Calculated properties

We ran GGA-PBEsol on α-Sn and found that its V/N is 34.9 Å^3/atom. In experiments on Sn (Fd-3m), the volume is 34.19 Å³/atom (diffraction).
When monoclinic Cd2P3I [#15] is calculated with HSE, the high-frequency dielectric constant is 8.61, the index of refraction (n) is 2.93, the birefringence is 0.008, the sub-gap reflectivity R is 0.242 and the electronic polarizability is 24.9 Å³ per formula unit.
We ran r²SCAN on monoclinic Li2TlCO7P [#11] and found that its energy above hull (E_hull) is 56 meV per atom, its crystal binding energy relative to isolated atoms is 4.87 eV atom⁻¹, its crystallographic density D_x is 4.26 g/cm³ and its DFT+SOC formation energy is -1.853 eV atom⁻¹.
We ran r²SCAN on tetragonal Sn2MgScBa [#119] and found that its 5p orbital population per Sn atom (occupied states) is 3.8 and its Sn 5p-band center vs. E_F (occupied states) is -1.95 eV.
When an a-Si2Sm2O7/GaN gate stack is calculated with r²SCAN with hybrid band edges (remark: a learned potential made the glass; 4f levels left out), the hole injection barrier is 1.217 eV.
When Sr21La6O26 [Fm-3m] is calculated with r²SCAN, the T_vis (daylight, 200 nm thick film) is 21 %, the localized surface plasmon resonance quality factor −ε_1/ε_2 at 555 nm is 0.00, the R at 555 nm is 4 % and the variation of reflectance R with polarisation at 555 nm is 0 points.
We ran r²SCAN on Ca5Ge2P [Pbam] and found that its bare conduction-electron plasma energy E_p is 2.65 eV, its smallest principal value of unscreened ħω_p is 0.16 eV, its lowest plasmon frequency is 12.76 eV, its solar energy absorption of an opaque layer is 58 %, its visible light transmittance of a 10 nm film is 32 % and its width of the hyperbolic region is 0.98 eV.
We ran r²SCAN shifted to the HSE06 gap on orthorhombic CuYCaS3 [#62] and found that its index of refraction along a at a wavelength of 589 nm is 2.81, its index of refraction for b-polarized light (589 nm) is 2.76 and its c-axis refractive index at 589 nm is 2.87.
When CsAlSe3 [Cc] is calculated with r²SCAN, the electron effective mass m* is 1.47 m_e.
When Bi2InTe4 [R-3m] is calculated with r²SCAN+rVV10, the real part of the dielectric constant at a wavelength of 633 nm is 12 and the imaginary part of the dielectric function at 633 nm is 25.
When Fe5B6 [Cmmm] is calculated with r²SCAN, the largest atomic magnetic moment is 1.90 μ_B, the spontaneous magnetization is 1.22 T, the magnitude of the spin polarisation P at the Fermi energy is 44 % and the magnetic energy difference ΔE = E_other − E_FM (lowest-energy other order) is 7 meV per magnetic atom.
When cubic Ni3TaS4 [#215] is calculated with r²SCAN, the small-sphere absorption in water over the 400–700 nm range is 7.2 μm²/μm³ and the small-sphere absorption in water over the 700–1350 nm range is 12 μm²/μm³.